We ran r2SCAN-L on A15 Ti$_3$Ir and found that its atomic volume is 15.7 Å3/atom. When it is measured, the volume is 15.71 Å³/atom (diffraction).